formula & space group & case & method & remark & calculated band gap [eV] & measured \\
\hline
Ga$_{4}$Y$_{2}$Sr$_{6}$O$_{15}$ & C2 & - & HSE06 & - & 5.23 & - \\
Cu$_{4}$LiCo$_{7}$ & Pmm2 & - & HSE06 & - & 0.00 & - \\
vacancy-ordered double perovskite potassium hexachlorotitanate & Fm$\bar{3}$m & - & HSE06 & - & 3.39 & - \\
Pd$_{3}$CaGe$_{2}$ & C2/m & - & r2SCAN & - & 0.00 & - \\
Rb3NaAu2Sb2 & Pm & on the lattice of K3NaAu2Sb2 & DSH & - & 1.61 & - \\
Ir$_{2}$La$_{3}$Ge$_{3}$ & Cmcm & - & r2SCAN & - & 0.00 & - \\
Lu$_{4}$Ba$_{3}$O$_{9}$ & R3 & - & DD-r2SCANH & - & 6.05 & band gap 5.64 eV (powder, diffuse reflectance) \\
TiSTe & P$\bar{6}$m2 & under 3 GPa & HSE06+D3(BJ) & - & 0.00 & - \\
TcInBa$_{2}$O$_{6}$ & Fm$\bar{3}$m & - & HSE06 & - & 1.15 & - \\
Cd$_{3}$Sn$_{3}$Se$_{5}$Te & P3m1 & lattice fixed to that of Sn$_{3}$Ge$_{3}$Se$_{5}$Te & M06-SX & doubtful: so small a gap may close between the k-points & 0.05 & - \\
ZnMgSSe & R3m & -2.4% (10$\bar{1}$0) biaxial strain, out-of-plane dimension fixed & HSE06 & - & 3.20 & - \\
In$_{2}$Cu$_{2}$Rh$_{4}$BC & I4/mmm & shear strain of +4.5% between the [110] and [001] directions & HSE12 & - & 0.00 & - \\
AuBaO$_{2}$ & P6$_{3}$/mmc & - & HSE06 & - & 0.00 & - \\
RbNdTe2 & No. 166 & - & HSE06 & 4f levels left out & 1.91 & - \\
MgSi$_{x}$Ge$_{1-x}$P$_{2}$ (x = 0.25) & I$\bar{4}$2d & random solid solution & HSE06 & - & 2.07 & - \\
GaPS2TeSe & P1 & - & PBEsol+D3(BJ) & - & 1.22 & - \\
scheelite-type strontium molybdate & - & - & TASK & - & 4.55 & - \\
Pt$_{4}$MoTa & Pmmm & - & r2SCAN & - & 0.00 & - \\
SnFr$_{2}$BrCl$_{5}$ & I4mm & - & r2SCAN+rVV10 & - & 2.66 & - \\
MnPd2Ni6 & C2/m & - & BEEF-vdW & - & 0.00 & - \\
CdSnGeAsP & P1 & - & HSE06 & - & 0.56 & - \\
Cu3Sn & Pm-3m & - & r2SCAN & - & 0.00 & Cu3Sn (phase not stated): band gap 0 eV (a metal, no gap) \\
Cs2Rb2TeHI & Imm2 & - & r2SCAN+D3(BJ) & - & 2.45 & - \\
InCdBiBr4Cl2 & C2 & - & DD-r2SCANH & - & 4.50 & - \\
Na$_{2}$BaMgP$_{2}$O$_{8}$ & P$\bar{3}$ & - & HSE06 & - & 7.09 & - \\
HfTi3Co2Au2 & Cm & at 15 GPa & MS2 & - & 0.00 & - \\
Au$_{2}$RhRu & I$\bar{4}$m2 & - & HSE12s & - & 0.00 & - \\
Ag$_{8}$Cu & Immm & - & r2SCAN & - & 0.00 & - \\
Al$_{3}$Mg$_{8}$ & P$\bar{1}$ & - & r2SCAN & - & 0.00 & - \\
SnSeTe & P6$_{3}$mc & - & optB88-vdW & - & 0.00 & - \\
BiYK$_{2}$SeS$_{3}$ & Pm & - & PBEsol & - & 2.01 & - \\
InPF$_{6}$ & Pa$\bar{3}$ & - & HSE06 & - & 6.05 & - \\